DFT results

C₈H₈O₄W (No. 41) | r2SCAN+rVV10 | V/N: 11.1 Å^3/atom; vs expt.: volume = 11.86 Å³/atom (200 K, diffraction)
Rb₅Ce₂GdS₈ (No. 8) | r2SCAN+rVV10 | V/N: 29.4 Å^3/atom
BaIrGeO6 (P312), +1% biaxial strain in the (0001) plane | MACE-MPA-0 (machine-learned potential) | V/N: 15.4 Å^3/atom
Y₄GaSn (No. 15) | DFT (r2SCAN) | V/N: 28.6 Å^3/atom
Mg₂ZnBN₃ (No. 194) | DFT (PBEsol) | V/N: 12.1 Å^3/atom
C₁₀H₂₂MgN₄O₁₆P₄ (No. 2), at 4 GPa | rVV10 | V/N: 8.3 Å^3/atom; vs expt.: C10H22MgN4O16P4 (P-1) at ambient pressure: volume = 9.42 Å³/atom (294 K, diffraction)
anti-rutile Ti₂N, +2.4% biaxial strain in the (110) plane | DFT (PBEsol) | V/N: 12.5 Å^3/atom; vs expt.: unstrained Ti2N (P42/mnm): volume = 12.37 Å³/atom (diffraction)
Hf2Ni (Fd-3m) | DFT (r2SCAN) | V/N: 18.2 Å^3/atom; vs expt.: Hf2Ni (I4/mcm): volume = 17.95 Å³/atom (diffraction)